DFT results

orthorhombic gadolinium aluminate | rev-vdW-DF2 | shear modulus (isotropic average) 114 GPa | polycrystalline elastic modulus E 286 GPa | ν_iso 0.252 | single-crystal elastic constant C11 287 GPa | single-crystal elastic constant C12 119 GPa | single-crystal elastic constant C13 118 GPa; vs measured: shear modulus = 120 GPa (perovskite, isotropic aggregate)
alpha-niobium dioxide | BEEF-vdW | shear modulus (isotropic average) 81.1 GPa | polycrystalline elastic modulus E 214 GPa | ν_iso 0.322 | single-crystal elastic constant C11 323 GPa | single-crystal elastic constant C12 124 GPa | single-crystal elastic constant C13 145 GPa; vs measured: shear modulus = 97.7 GPa (tetragonal, 298 K, Hill average from single-crystal constants, ultrasonic pulse), Poisson's ratio = 0.318 (tetragonal, 298 K, Hill average from single-crystal constants, ultrasonic pulse), C11 = 433 GPa (low-temperature phase (distorted rutile), single crystal, low temperature), C12 = 93 GPa (295 K, ultrasonic velocities), C13 = 171 GPa (single crystal, 293 K)
orthorhombic chrome carbide | revPBE+D3 | shear modulus (isotropic average) 191 GPa | polycrystalline elastic modulus E 484 GPa | ν_iso 0.267 | single-crystal elastic constant C11 537 GPa | single-crystal elastic constant C12 236 GPa | single-crystal elastic constant C13 241 GPa; vs measured: shear modulus = 182 GPa (polycrystal, ultrasonic interferometry), Young's modulus = 385 GPa (orthorhombic), Poisson's ratio = 0.28
zinc aluminate spinel | PBE+D3 | shear modulus (isotropic average) 102 GPa | polycrystalline elastic modulus E 261 GPa | ν_iso 0.279 | single-crystal elastic constant C11 282 GPa | single-crystal elastic constant C12 154 GPa | single-crystal elastic constant C13 154 GPa; vs measured: shear modulus = 95.1 GPa (gahnite, Voigt-Reuss-Hill average, Brillouin scattering), Young's modulus = 242 GPa (spinel, ceramic, fully dense), C11 = 295 GPa (spinel, single crystal, 298 K, Brillouin scattering), C12 = 163 GPa (spinel, single crystal, 298 K, Brillouin scattering)
karrooite (MgTi2O5) (Cmcm) | AM05 | shear modulus (isotropic average) 73.9 GPa | polycrystalline elastic modulus E 193 GPa | ν_iso 0.308 | single-crystal elastic constant C11 312 GPa | single-crystal elastic constant C12 150 GPa | single-crystal elastic constant C13 106 GPa; vs measured: Young's modulus = 241 GPa (polycrystal)
body-centered orthorhombic beryllium hydride | vdW-DF2 | shear modulus (isotropic average) 23.3 GPa | polycrystalline elastic modulus E 53.0 GPa | ν_iso 0.136 | single-crystal elastic constant C11 42.5 GPa | single-crystal elastic constant C12 1.2 GPa | single-crystal elastic constant C13 2.6 GPa
Os (P63/mmc) | revPBE+D3 | shear modulus (isotropic average) 288 GPa | polycrystalline elastic modulus E 706 GPa | ν_iso 0.226 | single-crystal elastic constant C11 800 GPa | single-crystal elastic constant C12 237 GPa | single-crystal elastic constant C13 226 GPa; vs measured: shear modulus = 275.2 GPa (single crystal, Hill average of measured single-crystal constants), Young's modulus = 675.2 GPa (single crystal, Hill average of measured single-crystal constants), Poisson's ratio = 0.25 (hcp, 298 K, annealed), C11 = 749.5 GPa (single crystal, 300 K), C12 = 229.9 GPa (single crystal, 300 K), C13 = 217.8 GPa (single crystal, 300 K)
hexagonal rhenium diboride | DFT (PBE) | shear modulus (isotropic average) 274 GPa | polycrystalline elastic modulus E 647 GPa | ν_iso 0.182 | single-crystal elastic constant C11 638 GPa | single-crystal elastic constant C12 158 GPa | single-crystal elastic constant C13 124 GPa; vs measured: shear modulus = 276 GPa (polycrystal, 300 K, resonant ultrasound spectroscopy), Young's modulus = 642 GPa (polycrystal, 300 K, resonant ultrasound spectroscopy), Poisson's ratio = 0.21 (hexagonal ReB2 type, 295 K, resonant ultrasound spectroscopy), C11 = 674 GPa (hexagonal ReB2 type, 295 K, resonant ultrasound spectroscopy), C12 = 192 GPa (hexagonal ReB2 type, 295 K, resonant ultrasound spectroscopy), C13 = 185 GPa (295 K, resonant ultrasound spectroscopy)